Simulation summary

| formula | symmetry | system | expt. | method | volume [Å³/atom] |
|---|---|---|---|---|---|
| monoclinic Al2Ca3As4 | C2/c, monoclinic | - | - | r2SCAN+rVV10 | 23.9 |
| Sb4Te3 | R3m | - | Sb4Te3 (R-3m): volume 31.50 Å³/atom (293 K, diffraction) | rev-vdW-DF2 | 33.1 |
| monoclinic TaTiYO6 | Cm, monoclinic | - | - | DFT-r2SCAN | 12.9 |
| trigonal Ga2NiS4 | P-3m1, trigonal | - | - | rev-vdW-DF2 | 19.4 |
| RbK2Ag2Au5 | Cmmm | - | - | DFT-r2SCAN | 27.3 |
| Sn4Se3S5 | Cm | +1.5% biaxial strain in the (001) plane | - | PBE+D3(BJ) | 24.0 |
| hexagonal BaKP | P63/mmc, hexagonal | - | - | LAK | 31.9 |
| orthorhombic Lu2LiTe3 | Immm, orthorhombic | - | - | r2SCAN+rVV10 | 26.8 |
| tetragonal CuMnLi3P2 | P4/nmm, tetragonal | - | - | DFT-r2SCAN | 14.0 |
| CsLu3O4F2 | P-3m1 | - | - | HSEsol | 15.1 |
| rhombohedral ordered Ge0.5Si0.5C | R3m, rhombohedral | (0001) in-plane biaxial strain of +2.4% | - | GFN1-xTB (tight binding) | 12.7 |
| orthorhombic Ga2S3 | Imm2, orthorhombic | - | Ga2S3 (Cc): volume 21.34 Å³/atom (294 K, diffraction) | DFT-r2SCAN | 21.9 |